Computed values

CsKNb2O6 (space group Amm2), on the lattice of RbKNb2O6 | HSE06 | calculated band gap 3.78 eV
Hg3AsS4Br (space group P63mc), on the r2SCAN structure | G0W0@r2SCAN, plus r2SCAN's shift by spin-orbit coupling | calculated band gap 2.66 eV; vs measured: band gap = 2.43 eV (optical absorption)
CdCr2(P2O7)2 (space group P-1) | HSE06 | calculated band gap 4.28 eV
Mg6Si2N (space group Fm-3m), (111)-oriented surface, 14.6 Å thick film | PBEsol | calculated band gap 0.00 eV
Ba2IrH5 (space group I4mm), in the Sr2IrH5 lattice | LDA | calculated band gap 0.40 eV
La2EuH8 (space group Immm) | HSE06 | calculated band gap 0.83 eV
TlLa2CuW4O16 (space group P1) | HSE06 | calculated band gap 3.24 eV
1:2 ordered perovskite Ba3MgTa2O9 | HSE06 | calculated band gap 4.93 eV
CaBiSbB2O7 (space group R3) | RS-DDH | calculated band gap 4.23 eV
BiPtScO6 (space group P4_2nm) | HSE06 | calculated band gap 1.42 eV
WMoIr2Co4 (space group Amm2), (001) biaxial strain, ε = +1% | r2SCAN | calculated band gap 0.00 eV
Sr3Nb2O7 (space group I4/mmm) | HSE06 | calculated band gap 0.00 eV